First-principles data

According to r2SCAN, NaCdVO4 in #63 has an atomic volume of 13.6 Å3/atom. In experiments on NaCdVO4 (Cmcm), the volume is 13.19 Å³/atom (diffraction).
According to r2SCAN, GaSnS2 in I4/mcm has an unscreened free-electron (Drude) plasma energy of 3.62 eV, a smallest eigenvalue of the unscreened plasma frequency tensor of 2.24 eV, an energy of the lowest-lying plasmon of 2.55 eV, an optical transparency window width ΔE above the plasmon of 0.00 eV and a solar absorptance at zero transmittance of 63 %.
At the r2SCAN level, CoPdPt in Cmcm shows a calculated band gap Eg of 0.00 eV.
According to r2SCAN, Ba2IrPdZn6 in #225 has a formation energy from the elements of -0.38 eV/atom.
At the r2SCAN level, CdAmTiSbO7 in #74 shows a Cd 4d PDOS per atom integrated over occupied states of 9.9, a centroid of the occupied Cd 4d PDOS (E_VBM = 0) of -8.59 eV, an Am 6d PDOS per atom integrated over occupied states of 1.1, a centroid of the occupied Am 6d PDOS (E_VBM = 0) of -5.09 eV, an Am 5f PDOS per atom integrated over occupied states of 6.3 and a centroid of the occupied Am 5f PDOS (E_VBM = 0) of -0.91 eV.
At the HSE06 level, NpI2Br in #12 shows a calculated band gap Eg of 2.39 eV.
At the r2SCAN level, CsPaWO6 in #74 shows a Vzz at the Cs nucleus of 0.55 ×10²¹ V/m², a η of the EFG at Cs of 0.75, a magnitude of the Cs quadrupole coupling constant of 0.046 MHz, a Cs NQR frequency ν_NQR (highest line) of 0.009 MHz, a Vzz at the Pa nucleus of -5.30 ×10²¹ V/m² and a η of the EFG at Pa of 0.87.
According to r2SCAN, Y3RuIr2In2Sn in Amm2 has an average QTAIM charge of Y of 1.70 e, an average QTAIM charge of Ru of -1.26 e, an average QTAIM charge of Ir of -1.91 e, an average QTAIM charge of In of 0.01 e and an average QTAIM charge of Sn of -0.03 e.
According to PBEsol+DMFT at 600 K with a fixed double counting, Cr3Ir7 in #38 (double counting: fixed, bands: pbesol, kelvin: 600) has a magnetic-ion contribution to the states at the poorer edge of the DMFT gap (0 if there is no gap or a wide band sets it) of 0.00 %.
At the r2SCAN level, Be2Sn2As3P in C2 shows a ΔE_hull of 3 meV atom⁻¹, a cohesive energy (E_coh) of 3.52 eV/atom, a D_calc of 4.91 g/cm³ and a SOC-corrected formation energy of -0.259 eV/atom.
According to PET-MAD-S 1.6 (machine-learned potential), GaSc3AlN5 in P1 has a bulk modulus B0 of 159 GPa.
At the r2SCAN level, Hf2CSb in #194 shows a D_calc of 11.75 g/cm³, a cohesive energy (E_coh) of 6.55 eV/atom and a D(EF) of 0.428 per eV per atom.
At the r2SCAN level, AlTa2O6 in #136 shows a net magnetization of 0.00 Bohr magnetons per atom.
According to r2SCAN+rVV10, Nb8Re in #139 (at 8 GPa) has an average DOS within approximately ±0.2 eV of the Fermi level of 1.022 states/eV per atom.
According to HSE06, monoclinic wolframite-type CuWO4 (+3% biaxial (010) strain at constant perpendicular cell length) (remark: not the ground state) has a net magnetization of 0.17 Bohr magnetons per atom.
According to r2SCAN+rVV10, C28H32Br2CuN8O2 in #2 has a bulk modulus B0 of 15 GPa.